At the r2SCAN meta-GGA level, LiTi5Sb3 (space group P63/mcm) shows a largest atom-resolved magnetic moment of 0.87 Bohr magnetons, a magnetization of 0.05 T, a magnitude of the spin polarization at the Fermi level of 7 % and an energy gain of the FM state over the most stable alternative spin configuration of -40 meV per magnetic atom. According to DFT (PBEsol), Al<sub>4</sub>NP<sub>3</sub> (space group R3m) has a C<sub>13</sub> of 56.89 GPa, a C<sub>33</sub> of 212.6 GPa, a C<sub>44</sub> of 40.55 GPa, a VRH Poisson's ratio of 0.303, a hardness (Vickers, empirical estimate) of 6.664 GPa and a polycrystalline longitudinal sound velocity of 7.896 km/s. According to PET-OMat-S (machine-learned potential), ZrCo<sub>2</sub>Si<sub>2</sub> (space group I4/mmm) has an E<sub>form</sub> of -0.80 eV/atom. According to r2SCAN meta-GGA, Cu<sub>5</sub>MgO<sub>8</sub> (space group F-43m) has an elastic tensor component C<sub>11</sub> of 247 GPa, an elastic tensor component C<sub>12</sub> of 146 GPa and an elastic tensor component C<sub>44</sub> of 78.9 GPa. At the r2SCAN meta-GGA level, Sr<sub>2</sub>Zn<sub>3</sub>In (space group Fmmm) shows a real permittivity ε′ at 633 nm of -12 and an absorptive part ε<sub>2</sub> of the complex permittivity for 633 nm light of 6.4. At the r2SCAN+rVV10 level, Fm-3m NbC(100) on Pm-3m CoGa(110) shows a work of separation of 2.04 J m⁻², a minimum distance across the interface d<sub>min</sub> of 1.87 Å and a contact potential across the interface of -1.25 eV. At the r2SCAN+rVV10 level, Au(100) [Fm-3m]/ZnAl<sub>2</sub>Te<sub>4</sub>(100) [I-4] (remark: this method failed a lab check: work of separation) shows a work of separation of 0.966 J m⁻². According to r2SCAN meta-GGA, Ac<sub>2</sub>Ni<sub>2</sub>In (space group Cmmm) has an unscreened Drude plasma energy of 3.94 eV, a lowest bare plasma energy over all polarisations of 2.83 eV, a lowest plasmon energy ħω_pl of 11.22 eV, a LSPR quality factor −ε′/ε″ (λ = 633 nm) of 0.19, a fraction of incident sunlight absorbed by an opaque specimen of 39 % and a fraction of daylight transmitted by a 10-nm-thick film of 23 %. At the r2SCAN meta-GGA level, Zr2Se2S (space group Immm) shows a CIE L* of 60, an a* value of -3, a CIELAB b* of 2 and a chroma C* of 4. At the r2SCAN+rVV10 level, InTeSe<sub>3</sub> (space group P2<sub>1</sub>/m) shows a C<sub>abs</sub>/V of a small sphere in water (400–700 nm) of 13 μm²/μm³ and a C<sub>abs</sub>/V of a small sphere in water (700–1350 nm) of 2.4 μm²/μm³. According to HSEsol, ordered Mg<sub>0.8</sub>Cd<sub>0.2</sub>Te (space group P3m1) (remark: without LO-TO splitting) has an ω<sub>max</sub>(Γ) of 286 cm⁻¹. According to r2SCAN+U, trinickel tellurate (space group R3) has an E<sub>form</sub> of -1.26 eV/atom. Experiment gives it a formation enthalpy of -1265 kJ/mol (powder, 298 K, transpiration vapour pressure). At the r2SCAN+rVV10 level, CdTe (space group I4/m) shows an E<sub>form</sub> of -0.38 eV/atom. In experiments on CdTe (F-43m), the formation enthalpy is -24.1 kcal/mol. According to r2SCAN meta-GGA, double perovskite Ba<sub>2</sub>ErSbO<sub>6</sub> (at a temperature of 300 K) has a κ<sub>lat</sub> of 5.4 W/m-K, an isotopically pure lattice thermal conductivity of 5.5 W/m-K, a lattice contribution to the thermal conductivity with 100 nm grains of 4.2 W/m-K, a thermal diffusivity α (lattice only) of 2.4 mm²/s, a constant-volume heat capacity of 2.30 MJ/(m³ K) and a C<sub>v</sub>-weighted anharmonic phonon linewidth as % of frequency of 2.0. At the r2SCAN meta-GGA level, L12 FeNi3 (space group Pm-3m) (at 600 K) shows a 3rd-order/2nd-order force ratio in percent for thermal displacements with classical statistics of 21, a 4ph percentage of the scattering rate of heat-carrying modes of 25 and a tunnelling contribution as a percentage of thermal conductivity of 2. According to r2SCAN meta-GGA, Mg3NiAl3Ge2 (space group P-62m) has an elastic tensor component C<sub>11</sub> of 154 GPa, an elastic tensor component C<sub>12</sub> of 49.0 GPa, an elastic tensor component C<sub>13</sub> of 52.3 GPa, an elastic tensor component C<sub>33</sub> of 134 GPa and an elastic tensor component C<sub>44</sub> of 53.8 GPa. At the r2SCAN+rVV10 level, Ta<sub>2</sub>O<sub>5</sub>(110) covered by Ir(001) shows an interfacial distance of 2.07 Å. At the HSE06 hybrid DFT level, MgLa2GeO6 (space group R-3) (at 15 GPa) shows a calculated minimum direct band gap of 6.117 eV. At the HSE06 hybrid DFT level, AgHfTeO6 (space group C2/c) shows a calculated direct gap E<sub>g</sub>^dir of 2.02 eV and a calculated fundamental gap including spin–orbit effects of 1.93 eV. According to G0W0@r2SCAN, HgBeS<sub>2</sub> (space group I-42d) has a calculated E<sub>g</sub>^G₀W₀ of 2.82 eV. According to r2SCAN+U+rVV10, Na3Li3MnI8 (space group R-3m) has an effective mass of conduction electrons within the a–b plane of 2.3 m_e and an electron effective mass along c of 2.8 m_e. At the r2SCAN meta-GGA level, Rh6Sn3B2Bi2 (space group P-62m) shows a mean Rh Bader volume of 17.0 Å³, a mean Sn Bader volume of 18.5 Å³, a mean B Bader volume of 7.0 Å³ and a mean Bi Bader volume of 23.8 Å³. According to DFT (PBEsol), Hg<sub>3</sub>ZnSTe<sub>3</sub> (space group R3m) ((11-20) biaxial strain, ε<sub>∥</sub> = +2.4%, ε<sub>⊥</sub> = 0) (remark: without LO-TO splitting) has an ω<sub>max</sub>(Γ) of 245 cm⁻¹. At the HSE06 hybrid DFT level, the BaIn<sub>2</sub>P<sub>2</sub>(001) surface (space group P2<sub>1</sub>/m) (top layer Ba, then In, from the bulk band edges) shows a surface ionization potential (IP) of 3.61 eV. At the r2SCAN+rVV10 level, K<sub>2</sub>MnHfSe<sub>4</sub> (space group P2/m) shows an E<sub>hull</sub> of 22 meV/atom, a cohesive energy (E<sub>coh</sub>) of 4.25 eV/atom, a mass per unit volume of 5.12 g/cm3 and a ΔE<sub>f</sub> with SOC of -1.401 eV/atom. According to PET-OMat-S (machine-learned potential), LiYbTe<sub>2</sub> (space group Fd-3m) has a bulk elastic modulus of 35 GPa. According to r2SCAN+U+rVV10, Ag<sub>3</sub>FeBr<sub>6</sub> (space group P2<sub>1</sub>) has an E<sub>hull</sub> of 50 meV/atom and a mass per unit volume of 5.20 g/cm3. According to r2SCAN+SOC, In3Ag2Co2Sb3 (space group P3m1) (at 2 GPa) has a density of states within about 0.2 eV of the Fermi energy of 0.485 states/eV per atom. At the r2SCAN meta-GGA level, La2PtZn (space group Amm2) shows a spectral reflectance R(λ) at 450 nm of 40 %, a spectral reflectance R(λ) at 550 nm of 51 %, a spectral reflectance R(λ) at 633 nm of 61 % and a spectral reflectance R(λ) at 650 nm of 62 %. At the r2SCAN meta-GGA level, Y<sub>6</sub>SeO<sub>12</sub> (space group R-3) shows a phonon contribution to the Helmholtz free energy (T = 50 K) of 65 meV/atom, a phonon contribution to the Helmholtz free energy (T = 100 K) of 63 meV/atom, a phonon contribution to the Helmholtz free energy (T = 200 K) of 55 meV/atom, a phonon contribution to the Helmholtz free energy (T = 298 K) of 39 meV/atom, a phonon contribution to the Helmholtz free energy (T = 600 K) of -45 meV/atom and a phonon contribution to the Helmholtz free energy (T = 1000 K) of -213 meV/atom. According to r2SCAN meta-GGA, a neutral Mo vacancy in A15 Mo3Ga (space group Pm-3n) (Mo-rich) has an unrelaxed defect formation energy of 3.31 eV and a ΔM<sub>net</sub> of 0.0 Bohr magnetons. At the r2SCAN+U level, RbGdMnO<sub>3</sub> (space group Cmcm) shows an a-axis electron effective mass of 0.48 m_e, an electron mass parallel to the b-axis of 0.57 m_e and an electron effective mass along c of 0.60 m_e.